First-principles data

[rVV10] C8H12S4 (P-1), external pressure of 1.5 GPa (remark: doubtful): hole eff. mass (directional harmonic avg.) = 2.192 mₑ
[r²SCAN+U] MnNaF3 (Pnma): orientation-averaged shear modulus G = 28.7 GPa, polycrystalline elastic modulus E = 75.3 GPa, polycrystalline Poisson's ratio ν = 0.312, C11 = 126 GPa, C12 = 43.7 GPa, C13 = 55.1 GPa
[r2SCAN meta-GGA] Sn2Fe (Fddd), without spin polarization (remark: doubtful: it includes the strain energy of another functional's geometry): E − EFM (reference started ferromagnetic) = 523.3 meV per Fe atom
[r²SCAN+rVV10] HfS2 (R-3m), two-dimensional crystal, layer count 3: surface EA = 5.20 eV
[r²SCAN+rVV10] orthorhombic ScSi(001) on top of rhombohedral GeSb2Te4(0001): minimum atom–atom distance between film and substrate = 2.57 Å
[r2SCAN meta-GGA] Sn2Ca6NH (Fm-3m): net magnetic moment μ = 0.00 μB per atom
[r²SCAN+rVV10] Bi2AgY(1 0 0) (P4/nmm), Bi2AgY-terminated, with Bi2AgY beneath: surface energy per unit area = 0.96 J m-2
[an optimally tuned hybrid with spin-orbit coupling] Pb2SO4F2 (C2/c): calculated bandgap energy = 5.69 eV
[r²SCAN+rVV10 shifted to the HSE06 gap] NpLi2Rb3Cl9 (P-3m1): direct absorption onset at α = 1 μm⁻¹ = 3.27 eV, calculated absorption onset relative to the band gap = 0.23 eV, direct absorption onset at α = 10 μm⁻¹ = 5.50 eV, α at 589 nm (direct transitions only) = 0.00 per μm, ideal solar cell efficiency for a 0.5 μm thick absorber with direct absorption only = 1.2 %
[r²SCAN+rVV10] CoFe2Si (C2/m): net magnetic moment μ = 1.46 μB per atom; vs measured: CoFe2Si (F-43m): saturation moment per atom 1.3 μB (polycrystal, 1.8 K, SQUID magnetometry)
[r2SCAN meta-GGA] MgMn3Rh4 (Pmmm): net magnetic moment μ = 0.00 μB per atom
[DFT (PBEsol)] Mo3GeSi5 (Fmm2): mass per unit volume = 6.83 g/cm3, signed distance to the hull of all other phases (positive above) = 15 meV atom⁻¹, density of states at the Fermi energy = 0.08 per eV per atom
[r2SCAN meta-GGA] CuNi3La2 (Fmmm): occupation n_5d per La atom = 2.3, EF-referenced center of mass of the occupied La 5d partial DOS = -2.45 eV, occupation n_4f per La atom = 0.2, EF-referenced center of mass of the occupied La 4f partial DOS = -1.81 eV, occupation n_3d per Ni atom = 8.9, EF-referenced center of mass of the occupied Ni 3d partial DOS = -1.78 eV
[DFT (PBEsol)] BaSeWO6 (P3) (remark: doubtful): hole eff. mass (directional harmonic avg.) = 3.866 mₑ
[r2SCAN meta-GGA] BiLuO3 (C2/c), small electron polaron: self-trapping energy EST = 0.43 eV, energy level below the conduction band minimum = 2.10 eV, structural distortion energy ΔE_dist = 1.67 eV
[r²SCAN+U] Co2NiF8 (P1): maximum atomic magnetic moment μ_max = 3.10 μ_B, Js = 0.00 T, E(lowest non-FM order) − E(FM) = -121 meV per magnetic atom